Calculated properties

[DFT-r2SCAN] UPtGe (Imm2): maximum local magnetic moment = 2.34 μ_B, magnetization = 0.00 T, absolute value of the spin polarization at EF = 0.0 %, ferromagnetic stabilization energy relative to the lowest competing magnetic order = -61 meV per magnetic atom
[DFT-PBE] CsCl-type RuSc: mean density of states in a window of roughly ±0.2 eV centred on EF = 0.873 states/eV per atom, average electron speed at the Fermi level = 5.416 10⁵ m/s
[GW (G0W0@PBE)] ZB indium(III) phosphide, +1.2% uniaxial strain along [111]: theoretical min. direct gap = 1.087 eV; vs experimental value: unstrained InP (F-43m): band gap 1.35 eV (300 K)
[DFT-r2SCAN] Rh2YP2 (I4/mmm, no. 139): magnetization M = 0.0 μ_B/atom
[r²SCAN+rVV10] AuNa2KO2 (Pnnm, no. 58): ρ_calc = 4.98 g/cm³, energy above the lowest-energy combination of other phases = -15 meV/atom, energy of cohesion = 3.33 eV/atom
[r²SCAN+rVV10] layered alpha-lithium aluminum oxide: K0 = 159 GPa
[HSEsol] InLaSe2 (Fm-3m, no. 225): average volume per atom = 25 Å³/atom
[LAK] hexagonal La2O3 (P-3m1): electron band mass = 1.31 m0
[r²SCAN+rVV10, for the best-conducting or the mean polarisation] NbCsPo3 (P63/mmc, no. 194): energy ħω_pl of the lowest plasma resonance (highest-conductivity or mean polarisation) = 11.88 eV
[DFT-r2SCAN] MoWB (P3m1, no. 156): softest optical mode frequency at q = 0 (negative if unstable) = 175.6 cm-1, phonon resistivity ρph perpendicular to c at T = 300 K = 14.46 μΩ cm, phonon contribution to the c-axis resistivity at 300 K = 8.793 μΩ cm, e-ph coupling constant = 0.352, electron mean free path at 300 K = 9.265 nm
[Boltzmann equation in PET-MAD (on a structure that the potential relaxed and DFT didn't)] K2PtO3 (C2/m), temperature: 300: mean lattice thermal conductivity κL at 300 K (BTE, machine learning potential) = 2.30 W/(m·K), phonon thermal conductivity in the direction of highest conductivity at 300 K from Boltzmann transport calculations with an ML potential = 3.20 W/(m·K), lattice thermal conductivity along the least conductive direction at 300 K (BTE, machine-learned potential) = 1.40 W/(m·K), κL anisotropy (max/min) at 300 K from the phonon BTE with an ML potential = 2.34, MLIP-BTE average κ_lat at 300 K with no isotope scattering = 2.30 W/(m·K), MLIP-BTE average phonon linewidth normalized by frequency at 300 K = 3.6 %
[DFT-PBEsol] Ag3Li (Pm-3m, no. 221): ρel-ph (T = 300 K, lowest-resistivity direction) = 3.12 μΩ cm, ratio of the largest to the smallest principal resistivity = 1.00, phonon contribution to the electrical resistivity at 77 K (Ziman formula) = 0.54 μΩ cm, phonon-limited TCR at 300 K = 0.36 % per K, τ_Drude(300 K) = 24.7 fs, Drude plasma frequency ωp from PBEsol = 7.96 eV
[PET-OMat-S (machine-learned potential)] W2RhAl5 (P4/mmm): softest optical mode frequency at q = 0 (negative if unstable) = 73.12 cm-1
[r²SCAN+rVV10] Ca2K4As2Te (I4/mmm, no. 139): ρ_calc = 2.61 g/cm³, energy above the lowest-energy combination of other phases = 28 meV/atom, energy of cohesion = 2.92 eV/atom
[DFT-r2SCAN] anti-Ruddlesden–Popper Ca4As2O (remark: without LO-TO splitting): ω_max(Γ) = 429 cm-1
[DFT-r2SCAN] Pa2AsP (R-3m, no. 166): ρ_calc = 10.20 g/cm³, energy above the lowest-energy combination of other phases = -4 meV/atom, energy of cohesion = 6.09 eV/atom, density of states at the Fermi level = 0.87 per eV per atom
[DFT-HSE06] MgSnO3 (R3c): enthalpy of formation = -2.1 eV/atom
[DFT-HSE06] UO2F2 (uranyl difluoride) (R-3m, no. 166): theoretical bandgap energy = 5.0 eV
[r²SCAN+rVV10] HgHf2B2Te (P-3m1, no. 164): solar-weighted absorptance of a planar surface = 43 %, LSPR quality factor −ε′/ε″ (λ = 1064 nm) = 0.35, optical reflectance for 1064 nm light = 64 %, visible light transmission (VLT) at 10 nm film thickness = 27 %, difference in reflectivity between polarization directions at a wavelength of 1064 nm = 31 points
[DFT-r2SCAN] Mg3Cd (P63/mmc): transport spin polarisation Pt (negative for minority spin) = 0.0 %
[derived from a calculation of effective masses (r²SCAN on HSE06+D3's structure, without spin-orbit coupling)] LuBr3 (lutetium(III) bromide) (R-3, no. 148): max(me*, mh*)/min(me*, mh*) from r2SCAN mean effective masses = 1.16
[DFT-PBEsol] Ti (titanium) (Fm-3m, no. 225), +1.6% biaxial strain in the (111) plane: phonon resistivity ρph perpendicular to c at T = 300 K = 37.89 μΩ cm, phonon contribution to the c-axis resistivity at 300 K = 38.99 μΩ cm, e-ph coupling constant = 1.175, electron mean free path at 300 K = 1.585 nm; vs experimental value: unstrained Ti (P63/mmc): resistivity 45.35 μΩ cm (single crystal, in the basal plane, 273 K), resistivity 48 μΩ cm (single crystal, along c, 273 K), electron–phonon coupling constant 0.38 (empirical, from tunnelling, Tc and specific heat)
[DFT-r2SCAN] Al2Ta3TiC2 (P3m1, no. 156): K0 = 194 GPa
[DFT-PBEsol] cubic calcium fluoride, -0.5% biaxial strain in the (001) plane: softest optical mode frequency at q = 0 (negative if unstable) = 258.9 cm-1, direction-averaged lattice contribution to the thermal conductivity at 300 K = 10.34 W/(m·K), κL (⊥ c, 300 K) = 10.41 W/(m·K), c-axis lattice thermal conductivity at 300 K = 10.21 W/(m·K), mean phonon thermal conductivity κph at 300 K, excluding phonon-isotope scattering = 10.39 W/(m·K); vs experimental value: unstrained CaF2 (Fm-3m): thermal conductivity 9.71 W/(m K) (298 K), thermal conductivity 9.7 W/(m K) (295 K, two-strip method); unstrained CaF2 (fluorite, Fm-3m): thermal conductivity 10 W/(m K) (273 K)
[DFT-HSE06] BiAlB2O6 (C2, no. 5): enthalpy of formation = -2.4 eV/atom
[DFT-r2SCAN] TiBeBaO4 (P-3, no. 147): ρ_calc = 4.36 g/cm³, energy above the lowest-energy combination of other phases = 82 meV/atom, energy of cohesion = 6.31 eV/atom
[DFT-PBEsol] Cu2YGe2 (I4/mmm, no. 139): intrinsic resistivity at 300 K = 12 μΩ cm
[DFT-PBEsol] layered RhLiO2: C33 = 162.1 GPa, C44 = 35.11 GPa, VRH Poisson's ratio = 0.328, polycrystalline P-wave velocity = 5.610 km s⁻¹, polycrystalline shear wave velocity = 2.842 km s⁻¹, elastic-constant Debye temperature TD = 450.3 K
[DFT-r2SCAN] AlB2N2P (P3m1, no. 156), +1.5% biaxial strain in the (0001) plane: theoretical bandgap energy = 0.6 eV
[PET-OMat-S (machine-learned potential)] NbTi3N4 (Pm-3m, no. 221): average volume per atom = 10 Å³/atom
[DFT-PBEsol] TlAu3NI (P3m1): ρ_calc = 9.826 g/cm³, average nearest-neighbor distance = 2.374 Å, lattice constant a = 5.683 Å, lattice constant c = 5.657 Å, mean Tl-site bond distance (CN = 12) = 3.416 Å
[DFT-HSE06] Sc(SO4)Cl (Pnma): theoretical bandgap energy = 5.9 eV